LaFeC2 (Cc) / r2SCAN meta-GGA / NN C–C separation: 1.40 Å / minimum iron–carbon bond distance d_min: 1.98 Å / minimum lanthanum–carbon bond distance d_min: 2.74 Å
vacancy-ordered double perovskite cesium hexachlorostannate(IV) / mBEEF / atomic volume: 33.5 Å³ per atom; vs experiment: volume 30.97 Å³/atom (diffraction)
Ta2Cu3Ge (P63/mmc) / r2SCAN meta-GGA / interband ε2 at 0.5 eV: 61 / interband ε2 at 0.75 eV: 43 / interband ε2 at 1 eV: 33 / interband ε2 at 1.25 eV: 37 / interband ε2 at 1.5 eV: 32 / interband ε2 at 2 eV: 18
Ca2CrSbO6 (P21/m) / HSE06 hybrid DFT / computed minimum vertical gap between the valence and conduction bands: 3.54 eV / computed band gap with SOC: 3.42 eV
MnFe6Ge6 (P6/mmm) / r2SCAN meta-GGA / plasma energy: 4.47 eV / √⟨v_F²⟩: 5.13 ×10⁵ m/s / product of resistivity and mean free path: 14.2 ×10⁻¹⁶ Ω m² / minimum plasma energy ħω_p: 3.47 eV / max. plasma freq.: 6.00 eV / ρλ along the most favorable axis: 8.76 ×10⁻¹⁶ Ω m²
orthorhombic SrNbO3(010) on top of tetragonal BaHfN2(001) / r²SCAN+rVV10 / shortest film–substrate distance: 2.10 Å / interfacial dipole: 1.71 eV
MnTeO2 (R-3m) / r²SCAN+U / ħω_p (intraband, unscreened): 4.23 eV / lowest plasmon frequency: 14.76 eV / plasmonic figure of merit −ε′/ε″ at 633 nm: 1.3 / total solar absorptance of an opaque surface: 38 % / interband ε2 averaged over 800–2500 nm: 30
GdCrRuO6 (Cc) / r²SCAN+U / occupation n_4d per Ru atom: 5.5 / occupied Ru 4d band centre relative to the VBM: -4.26 eV / occupation n_2p per O atom: 4.8 / occupied O 2p band centre relative to the VBM: -3.30 eV